First-principles data

BN (F-43m) ((001)-plane biaxial strain: -1%) was studied in BLYP, where its CBM effective mass equals 0.40 m_0.
BaCuBiSb (I4/mmm) was studied in r2SCAN meta-GGA, where its theoretical density equals 7.31 g/cm³, its energy above the lowest-energy combination of other phases equals 36 meV/atom, its cohesive energy per atom equals 3.30 eV atom⁻¹ and its N(EF) equals 0.53 per eV per atom.
Within G0W0 with the Bethe-Salpeter equation (from r²SCAN), K2BaBr4 (I-42d) is found to have a calculated optical bandgap at the G0W0/BSE level of 6.37 eV, a lowest zero-momentum exciton energy EX (G0W0/BSE) of 6.40 eV and a calculated exciton binding energy Eb accounted for in the optical band gap of 0.78 eV.
Within GGA-PBEsol, Co2P (Fm-3m) (lattice parameters set to Ir2P values) is found to have a ⟨vF⟩ of 3.465 10⁵ m/s and a maximum site-projected spin moment of 0.000 μB.
Within GGA-PBE, MgPb3Se4 (Pm-3m) is found to have a N(E) within ~0.4 eV of EF of 0.032 states/eV per atom.
Li3B2 (P-6m2) was studied in r2SCAN meta-GGA, where its theoretical density equals 1.05 g/cm³, its cohesive energy per atom equals 3.56 eV atom⁻¹ and its N(EF) equals 0.24 per eV per atom.
CuReO4 (C2/c) was studied in HSE06 hybrid DFT, where its calculated Eg (direct) equals 1.30 eV.
RhPdCd2H (P4/mmm) was studied in r2SCAN meta-GGA, where its shear modulus G equals 38 GPa and its Young's modulus equals 104 GPa.
Within r2SCAN meta-GGA, Mg6Al2O9 (P-31m) is found to have a theoretical density of 3.64 g/cm³, an energy above the lowest-energy combination of other phases of 75 meV/atom and a cohesive energy per atom of 5.54 eV atom⁻¹.
Within HSE06 hybrid DFT, Cs2Pt3O4 (Fmmm) is found to have a calculated Eg (direct) of 2.90 eV and a theoretical density of 7.99 g/cm³.
B2 RhAl (uniaxially strained by -0.5% along [111]) was studied in WC, where its volume per atom equals 13.3 Å³ per atom.
Experiment gives Sn3O4 (monoclinic, P21/c) a highest zone-centre phonon of 700 cm⁻¹ (film, 295 K, Raman). Sn3O4 (C2/m) was studied in r²SCAN+rVV10 (remark: without LO-TO splitting), where its highest Γ-point phonon frequency equals 711 cm^-1.
FeGaAl (Fdd2) was studied in r2SCAN meta-GGA, where its formation energy per atom equals -0.13 eV atom⁻¹.
Within rigid-ion Morse (force field), CaZn6O7 (Imm2) is found to have a frequency of the lowest Γ-point optical mode (negative values denote imaginary frequencies) of 53.89 cm^-1.
Ba2CdAs2 (Cmc21) was studied in a calculation of effective masses (r²SCAN on HSE06's structure, without spin-orbit coupling), where its ⟨mh*⟩ equals 0.49 m_0, its m*_DOS,e equals 0.18 m_0, its minimum directional electron effective mass equals 0.16 m_0, its electron effective mass in the heaviest direction equals 0.24 m_0, its CB to CB+1 separation ΔE at the CBM k-point equals 0.91 eV and its density of states effective mass of holes mdh equals 0.56 m_0.
Within HSE06 hybrid DFT, PbTa2O6 (P4/mmm) is found to have a calculated Eg (direct) of 2.90 eV.
SbAsO4 (P21/m) was studied in GGA-PBEsol, where its theoretical density equals 4.82 g/cm³.
K2BaO2 (I-42d) was studied in HSE06 hybrid DFT, where its calculated energy gap equals 2.99 eV.
TlMnCl4 (P-1) was studied in r2SCAN meta-GGA, where its volume per atom equals 26.9 Å³ per atom.
SbCl3F6 (P2_1/c) was studied in r²SCAN+D4, where its net magnetization equals 0.00 μ_B/atom.
LaZr2Zn6 (P6/mmm) was studied in GGA-PBE, where its formation energy per atom equals -0.33 eV atom⁻¹.
Within LDA (VWN), B1 SrTe is found to have a CBM effective mass of 0.34 m_0.
Mn3FeIr6 (P4/mmm) was studied in r2SCAN meta-GGA, where its maximum local moment m_max equals 3.50 μB, its μ0M equals 0.25 T, its abs(P(EF)) equals 4 % and its lowest energy among non-FM spin configurations, referenced to FM equals -277 meV per magnetic atom.
NaSmNiO4 (I4mm) was studied in derived from VASP (r²SCAN) and from harmonic phonons (PBEsol), where its harmonic volumetric specific heat at 298 K calculated with PBEsol equals 2.96 MJ/(m³·K).
HgIr2S4 (Fd-3m) was studied in HSE06 hybrid DFT, where its calculated Eg (direct) equals 2.00 eV and its calculated band-gap energy (incl. SOC) equals 1.79 eV.
CoSn-type NiIn was studied in PBEsol with the coupling to phonons, where its Sommerfeld constant γ equals 2.38 mJ/(mol K²).
TaNbAsP (Pmm2) (2 + 2 superlattice) was studied in SevenNet-0 (machine-learned potential), where its Hill shear modulus equals 59.45 GPa and its E_VRH equals 159.6 GPa.
Li4Sr3Si2N6 (C2/m) was studied in HSE06 hybrid DFT, where its calculated Eg (direct) equals 3.33 eV.
BaMn2S3 (Cmcm) was studied in r2SCAN meta-GGA, where its theoretical density equals 4.00 g/cm³, its energy above the lowest-energy combination of other phases equals 49 meV/atom and its cohesive energy per atom equals 4.42 eV atom⁻¹.
ThTe (Pnma) was studied in GGA-PBE, where its calculated energy gap equals 0.00 eV.
Ba6Cr5SiO16 (R3) was studied in HSE06 hybrid DFT, where its calculated energy gap equals 2.89 eV.
Ca2AsBr (R-3m) was studied in PET-OMAD-S (machine-learned potential), where its formation energy per atom equals -1.62 eV atom⁻¹.